1. MgZrCl6 (space group P-31c): r2SCAN+rVV10 (remark: without LO-TO splitting) highest Γ-point phonon frequency 386 cm^-1
2. tetragonal Ba₃GeTe₄ (space group P4/mmm): DFT-PBEsol (remark: without LO-TO splitting) highest Γ-point phonon frequency 147 cm^-1
3. orthorhombic Ca₂Ir₂Pb (space group Immm): PET-OMAD-S (machine-learned potential) (remark: without LO-TO splitting) highest Γ-point phonon frequency 203 cm^-1
4. 4H-carborundum, -1.5% (11-20) biaxial strain: DFT (r2SCAN) (remark: without LO-TO splitting) highest Γ-point phonon frequency 960 cm^-1; vs observed: unstrained SiC (3-layer polytype, F-43m): highest zone-centre phonon 795 cm⁻¹ (Raman)
5. strontiofluorite (strontium difluoride): r2SCANh (remark: without LO-TO splitting) highest Γ-point phonon frequency 290 cm^-1; vs observed: highest zone-centre phonon 383 cm⁻¹ (fluorite, 300 K)
6. trigonal PtTiNb₂S₈ (space group P3m1), -1.2% (0001) biaxial strain: rVV10 (remark: without LO-TO splitting) highest Γ-point phonon frequency 382 cm^-1
7. monoclinic K₄Fe₃F₁₂ (space group C2/m): r2SCAN+U (remark: has imaginary modes; without LO-TO splitting) highest Γ-point phonon frequency 579 cm^-1
8. orthorhombic Fe₅Pt (space group Cmmm): EAM (force field) (remark: without LO-TO splitting) highest Γ-point phonon frequency 328 cm^-1
9. trigonal Ga₃PSb₂ (space group P3m1): DFT (r2SCAN) (remark: without LO-TO splitting) highest Γ-point phonon frequency 355 cm^-1
10. tetragonal ZrNbO₄ (space group I4₁md): DFT (r2SCAN) (remark: has imaginary modes; without LO-TO splitting) highest Γ-point phonon frequency 709 cm^-1
11. trigonal InSnBi (space group P3m1): DFT-PBEsol (remark: without LO-TO splitting) highest Γ-point phonon frequency 99 cm^-1
12. monoclinic Cd₇Al₃ (space group C2/m): PET-MAD-S 1.6 (machine-learned potential) (remark: without LO-TO splitting) highest Γ-point phonon frequency 196 cm^-1
13. tetragonal Tl₅Se₂I (space group I4/mcm): r2SCAN+rVV10 (remark: without LO-TO splitting) highest Γ-point phonon frequency 126 cm^-1
14. cubic V₃W₅ (space group Im-3m): hybrid DFT (HSE06) (remark: without LO-TO splitting) highest Γ-point phonon frequency 307 cm^-1
15. monoclinic SiOF₂ (space group P2₁): r2SCAN+rVV10 (remark: without LO-TO splitting) highest Γ-point phonon frequency 1200 cm^-1
16. orthorhombic titanium(II) telluride (TiTe) (space group Pnma): DFT (r2SCAN) (remark: without LO-TO splitting) highest Γ-point phonon frequency 250 cm^-1
17. triclinic C₁₀H₂₄Cu₂N₄O₈ (space group P-1), at 8 gigapascals: rVV10 (remark: not the ground state; doubtful; without LO-TO splitting) highest Γ-point phonon frequency 3158 cm^-1
18. trigonal ordered In₀.₂₅Ga₀.₇₅P (space group P3m1), -2.4% (10-10) biaxial strain: DFT-PBEsol (remark: without LO-TO splitting) highest Γ-point phonon frequency 396 cm^-1
19. trigonal NbSi₄C₅ (space group P3m1): hybrid DFT (HSE06) (remark: without LO-TO splitting) highest Γ-point phonon frequency 896 cm^-1
20. cubic Ba₂P (space group Fm-3m): DFT (r2SCAN) (remark: without LO-TO splitting) highest Γ-point phonon frequency 184 cm^-1
21. cubic Rb₂LiDyBr₆ (space group Fm-3m): r2SCAN+rVV10 (remark: has imaginary modes; without LO-TO splitting) highest Γ-point phonon frequency 234 cm^-1
22. BiAsSe3 (space group R3m): r2SCAN+rVV10 (remark: without LO-TO splitting) highest Γ-point phonon frequency 219 cm^-1
23. hexagonal SrAuBi (space group P6₃/mmc): MACE-MPA-0+D3(BJ) (machine-learned potential) (remark: without LO-TO splitting) highest Γ-point phonon frequency 126 cm^-1
24. tetragonal InGa₂Al₂As₅ (space group I-4m2), uniaxial ε_[110] = +3%, ε⊥ = 0: DFT (r2SCAN) (remark: without LO-TO splitting) highest Γ-point phonon frequency 371 cm^-1